Calculated properties

With r2SCAN+U, we obtain for Cu₂NiO₂ [C2/c] (at 300 K) a third-order force as a percentage of the second-order force for classical thermal displacements of 21, a percent of heat-carrying phonon scattering due to four-phonon processes of 17 and a coherences' conductivity κ_C as a percentage of total lattice thermal conductivity of 4.

With SevenNet-0 (machine-learned potential), we obtain for ZrTiAs2O [C2/m] a heat of formation of -1.46 eV per atom.

Calculations on NiGe(101) [Pnma]/Sr₂PdO₃(001) [Immm] with r2SCAN+rVV10 with HSE06 band edges (remark: this method failed a lab check: a barrier's change between two metals on one substrate) yield a Schottky barrier to the conduction band of 0.407 eV and a Schottky barrier to the valence band of 1.62 eV.

With r²SCAN, we obtain for Ba₂HgF₈ [Immm] a net spin magnetic moment including spin–orbit interaction of 0.49 μB per formula unit.

With GGA-PBEsol, we obtain for the Au_{Hg} defect in Mg₂CdHgSe₄ [I4̄2m] (1 in 4) (remark: doubtful) a net spin magnetic moment per cell of 0.333 μ_B and a largest local magnetic moment (spin contribution) of 0.081 μ_B.

Calculations on Zr substituting for Ti (site 1 of 2) in TiAl3 [I4/mmm] (25% Zr) with optB88-vdW yield a density of states within about 0.4 eV of the Fermi energy of 0.378 states/eV per atom.

When unstrained RhIn (Pm-3m) is measured, the volume is 16.32 Å³/atom (diffraction). With HSE03, we obtain for CsCl-type RhIn [Pm-3m] (-2% biaxial strain in the (001) plane) a volume per atom of 16.4 Å3/atom.

Calculations on the Be_{Al} defect in AlN with r2SCAN with HSE06 band edges (remark: further charges may be stable) yield a PL FWHM (300 K, electron capture, initial charge 0) of 0.69 eV.

With r²SCAN, we obtain for CaRuRhAs₂ [I4̄m2] a density of states at the Fermi level of 0.38 per eV per atom.

Calculations on a film of La₂Hf₂O₇(110) [Fd3̄m] on CuGaSe₂(110) [I4̄2d] with r2SCAN+rVV10 with HSE06 band edges yield a valence band offset E_v(La₂Hf₂O₇) − E_v(CuGaSe₂) of -2.62 eV and a conduction band offset E_c(La₂Hf₂O₇) − E_c(CuGaSe₂) of 1.92 eV.

Calculations on LaAgTeSe [P2₁/c] with r2SCAN+SOC yield a magnitude of the valence-band spin splitting of 0.00 meV, a linear-in-k valence-band spin-splitting parameter of 0.00 eV Å, a spin splitting Δ_CB of 0.00 meV and a conduction-band spin-splitting coefficient α of 0.00 eV Å.

With r2SCAN+U, we obtain for MgTiSn(PO₄)₃ [R3c] an elastic shear modulus of 55.5 GPa, an E-modulus of 146 GPa, a Poisson's ratio σ of 0.31, a ρ_calc of 3.50 g cm⁻³, a bulk modulus B of 128 GPa and an A^U of 0.12.